First-principles data

| Compound | Space group | Case | experiment | Functional | Remark | Result |
|---|---|---|---|---|---|---|
| calcium imide | Pnma | - | - | DFT-r2SCAN | - | density 2.70 g cm⁻³; formation energy with respect to competing phases -128 meV atom⁻¹; cohesion energy 4.00 eV atom⁻¹ |
| ZrN electrode on 2.3-nm-thick HfO2 and 0.7-nm-thick SiO2 with 2 aluminum atom(s) in the capping plane, 3 oxygen-plane and 4 contact-plane sites unoccupied, and 2 oxygen atom(s) in the second plane | - | - | - | drift-diffusion with the PBEsol barrier (HSE06 oxide band edges) | - | Vth 0.333 V; channel carrier density ns 4.99 10¹²/cm² |
| silicon(IV) oxide | Pna21 | - | SiO2 (P3221): volume 12.55 Å³/atom (diffraction) | PET-MAD-S 1.6 (machine-learned potential) | - | volume 14.6 Å³ per atom |
| AgAl | R-3m | - | - | DFT-r2SCAN | - | product of resistivity and electron mean free path in the ab plane 8.053 10⁻¹⁶ Ω m²; ρλ along the c-axis 12.49 10⁻¹⁶ Ω m² |
| Ho2CoGe6 | Amm2 | - | - | DFT-r2SCAN | - | density 8.06 g cm⁻³; formation energy with respect to competing phases 36 meV atom⁻¹; D(EF) 0.41 per eV per atom |
| vacancy-ordered double perovskite Cs2SnCl6 | Fm-3m | at 6 GPa | - | DFT-PBEsol | doubtful | orientationally averaged effective hole mass (harmonic average) 1.010 m0 |
| CsMoO6As | Fddd | - | - | DFT-HSE06 | - | computed lowest direct bandgap 4.18 eV |
| dicesium uranium hexachloride | P-3m1 | - | density 4.04 g/cm³ (x-rays) | r2SCAN+rVV10 | - | density 4.16 g cm⁻³; formation energy with respect to competing phases -88 meV atom⁻¹; cohesion energy 4.09 eV atom⁻¹ |
| B2 AuLu | - | - | - | DFT-r2SCAN | - | density of electronic states g(E) within roughly 0.2 eV on either side of the Fermi level 0.454 states/eV per atom; mean Fermi velocity ⟨vF⟩ 7.897 10⁵ m/s |
| ScTlO2 | Pmmn | - | - | DFT-HSE06 | - | computed bandgap energy 1.03 eV |
| ZnC2O4 | P21/c | - | formation enthalpy -984.7 kJ/mol (powder) | DFT-HSE06 | - | enthalpy of formation -1.29 eV atom⁻¹ |
| Be2MgCl6 | P-1 | - | - | time-dependent LDA | - | position of the main maximum of −Im(1/ε) in TD-DFT 21.3 eV |
| ordered HgSe0.5S0.5 | P3m1 | - | - | MACE-MPA-0 (machine-learned potential) | - | B0 43 GPa |
| ordered Hf0.5Zr0.5O2 | P-4m2 | -1.6% isotropic strain within the (001) plane | - | DFT-PBE | doubtful | orientationally averaged effective hole mass (harmonic average) 1.242 m0 |
| SnSi5C6 | P3m1 | +2.4% uniaxial strain along [0001] | - | DFT (LDA) | - | orientationally averaged effective hole mass (harmonic average) 0.564 m0 |
| Li3YB2O6 | P21/c | - | - | DFT-r2SCAN | - | ε∞ 2.82; lowest zone-center optical phonon frequency 86 cm⁻¹; ω_max(Γ) with LO–TO splitting 1390 cm⁻¹; average polar-mode frequency ⟨ω⟩ 179 cm⁻¹ |